Within DFT (PBE), Bi substituting for Si (next to 3 Ni and 6 Pd) in Pd3Ni3GeSi2 in P3 (1 in 6) is found to have an average DOS within approximately ±0.4 eV of the Fermi level of 0.269 states/eV per atom. bcc Na (at 6 GPa) was studied in PET-OMAD-S (machine-learned potential), where its shear modulus (VRH average) equals 5.67 GPa, its E_VRH equals 15.83 GPa, its elastic tensor component C11 equals 28.07 GPa, its elastic tensor component C12 equals 23.61 GPa, its elastic tensor component C44 equals 10.40 GPa and its Poisson's ratio (Voigt–Reuss–Hill average) equals 0.395. In the lab, Na (Im-3m) at ambient pressure shows a shear modulus of 2.53 GPa, a Young's modulus of 3.9 GPa (polycrystal, 295 K, nanoindentation), a C11 of 7.3 GPa (300 K) and a C44 of 4.2 GPa (300 K). In the lab, Na (bcc, Im-3m) at ambient pressure shows a C12 of 6.22 GPa (single crystal) and a Poisson's ratio of 0.34 (298 K). Within hybrid DFT (HSE06), TiAs2SeS4 in C2, #5 is found to have a theoretical band-gap energy of 0.7 eV. K2AgF6 in C2/m, #12 was studied in hybrid DFT (HSE06), where its max. atomic moment equals 0.38 μB, its volume magnetization μ_0M equals 0.00 T and its energy of the lowest non-ferromagnetic order relative to the ferromagnetic state equals -2 meV per magnetic atom. Within DFT (r2SCAN), CuNb(BO3)2 in R-3 is found to have a ρ of 4.64 g/cm^3, a signed distance to the hull of all other phases (positive above) of 133 meV per atom and an atomization energy per atom of 6.25 eV atom⁻¹. Within DFT (r2SCAN), Co2Al9 in P2_1/c, #14 is found to have a ρ of 3.71 g/cm^3, a signed distance to the hull of all other phases (positive above) of -17 meV per atom, an atomization energy per atom of 4.08 eV atom⁻¹ and an electronic density of states at the Fermi level N(E_F) of 0.23 per eV per atom. When Co2Al9 (P21/c) is measured, the density is 3.67 g/cm³ (monoclinic) and the cohesive energy is 3.88 eV per atom (derived from measured elemental cohesive energies and formation heat). Within DFT (PBEsol), Li19Nb3Ru2Te6 in P4mm, #99 is found to have a ρ of 3.77 g/cm^3 and an electronic density of states at the Fermi level N(E_F) of 0.32 per eV per atom. Within DFT (PBEsol), ScCdInO4 in R3m, #160 (remark: doubtful) is found to have a directionally averaged hole effective mass (harmonic mean) of 1.583 m0.